Calculated properties

r2SCAN run on LaGa4Am3O12 (Pm) finished: field gradient Vzz (La) = 14.8 ×10²¹ V/m², field gradient's asymmetry (La) = 0.59, quadrupole coupling size (La) = 73.5 MHz, highest NQR line (La) = 15.2 MHz
r2SCAN run on NaBiCr2O8 (I-4m2) finished: electrons per atom (filled shells, O 2p) = 4.7, band centre from the valence band top (filled shells, O 2p) = -1.96 eV
WC run on ZnWN2 (P63mc) finished: density of states within about 0.4 eV of the Fermi level = 0.051 states/eV per atom
HSE06 run on monoclinic Ga2O3, Be-In pair (Be_Ga–In_Ga) finished: binding energy (positive if they attract) (Be_Ga(+1) + In_Ga(0) → Be_Ga–In_Ga(+1)) = 0.05 eV, binding energy (positive if they attract) (Be_Ga(0) + In_Ga(0) → Be_Ga–In_Ga(0)) = 0.04 eV, binding energy (positive if they attract) (Be_Ga(-1) + In_Ga(0) → Be_Ga–In_Ga(-1)) = 0.08 eV
r2SCAN shifted to the HSE06 gap run on BiBO3 (P21/c) finished: refractive index at long wavelengths = 2.02, electronic permittivity = 4.10, refractive index at 589 nm = 2.08, birefringence at long wavelengths = 0.080, birefringence at 589 nm = 0.086, Abbe number = 28
r2SCAN run on Ca3LaMnBi5 (Pmm2) finished: energy of formation = -0.8 eV per atom
HSE06 run on PtCu6 (R-3) finished: theoretical band gap = 0.0 eV
r2SCAN run on Cu2Au3Zn4 (Immm) finished: plasma frequency = 7.44 eV, rms Fermi velocity = 10.1 ×10⁵ m/s, resistivity times mean free path = 9.53 ×10⁻¹⁶ Ω m², lowest plasma frequency = 7.16 eV, highest plasma frequency = 7.61 eV, resistivity times mean free path along best axis = 9.13 ×10⁻¹⁶ Ω m²
r2SCAN with HSE06 band edges run on beta-CaSiO3 (P-1), Ca interstitial, growth conditions giving the lowest defect formation energy (remark: further charges may be stable) finished: formation energy with Fermi level at valence band top (charge +2) = -5.93 eV, formation energy with Fermi level at valence band top (charge 0) = 5.68 eV
r2SCAN with HSE06 band edges run on Al2O3 (Pbcn), Mn on Al's site (remark: further charges may be stable) finished: transition level above valence band (+1/0) = 2.99 eV, transition level below conduction band (+1/0) = 4.50 eV, transition level above valence band (0/-1) = 4.13 eV, transition level below conduction band (0/-1) = 3.36 eV
BEEF-vdW run on NbRh (P4/mmm), (100) biaxial strain, ε = -0.8% finished: lowest optical phonon at the zone centre (negative if imaginary) = 153.8 cm⁻¹
r2SCAN run on Li2CrPoO6 (R3) finished: mean Bader basin volume (Li) = 3.1 Å³, mean Bader basin volume (Cr) = 6.3 Å³, mean Bader basin volume (Po) = 16.8 Å³, mean Bader basin volume (O) = 13.7 Å³
r2SCAN run on Ca3Ag3Al(100) (C2/m), outermost layer CaAl, subsurface Ag finished: surface energy = 0.8 J/m²
r2SCAN run on Ca4AgAu5 (P4/mmm) finished: colour CIELAB (L*) = 80, colour CIELAB (a*) = 2, colour CIELAB (b*) = 8, colour CIELAB (C*) = 9
r2SCAN shifted to the HSE06 gap run on NaBiP4O12 (P21/c) finished: onset of direct absorption at 1 per μm = 6.41 eV, theoretical onset above band gap = 0.14 eV, onset of direct absorption at 10 per μm = 6.59 eV, direct absorption at 589 nm = 0.00 per μm, efficiency of an ideal solar cell 0.5 μm thick by direct absorption = 0.0 %
SCAN run on C-type Sc2O3 finished: energy of formation = -3.9 eV per atom [observed: formation enthalpy -1908.7 kJ/mol, or -3.9565 eV/atom (298 K)]
PBEsol run on TaCoPtAl5 (Pmm2) finished: lowest optical phonon at the zone centre (negative if imaginary) = 89.77 cm⁻¹
r2SCAN run on ordered Sr0.5Ca0.5Ni2Sn (P-6m2) finished: interband ε2 (0.5 eV) = 6.6, interband ε2 (0.75 eV) = 4.2, interband ε2 (1 eV) = 6.2, interband ε2 (1.25 eV) = 16, interband ε2 (1.5 eV) = 12, interband ε2 (2 eV) = 9.4
r2SCAN run on Mg8ZnAl2 (Immm) finished: colour CIELAB (L*) = 93, colour CIELAB (a*) = -1, colour CIELAB (b*) = -1, colour CIELAB (C*) = 1
r2SCAN run on ordered In0.75Al0.25N (Cm) finished: isochoric specific heat at 298 K = 0.346 J/(g K)
r2SCAN-L run on Mo3Ru5 (P-6m2) (remark: doubtful: it includes the strain energy of another functional's geometry) finished: energy of formation = 0.1 eV per atom
r2SCAN run on Ca2Pt2P (C2/c) finished: interband ε2 (0.5 eV) = 43, interband ε2 (0.75 eV) = 26, interband ε2 (1 eV) = 20, interband ε2 (1.25 eV) = 15, interband ε2 (1.5 eV) = 13, interband ε2 (2 eV) = 10
r2SCAN+rVV10 run on rock salt SmBi finished: shear modulus = 35.9 GPa, Young's modulus = 89.6 GPa, Poisson ratio = 0.25, density = 9.16 g/cm³, hydrostatic bulk modulus = 59.3 GPa, universal anisotropy index = 1.5 [observed: bulk modulus 68 GPa (synchrotron powder XRD under pressure at room temperature)]
r2SCAN+U run on Ba2Ni2ClF7 (P21/m) finished: rms displacement along one axis at 0 K (Ba) = 0.038 Å, rms displacement along one axis at 0 K (Ni) = 0.041 Å, rms displacement along one axis at 0 K (Cl) = 0.056 Å, rms displacement along one axis at 0 K (F) = 0.065 Å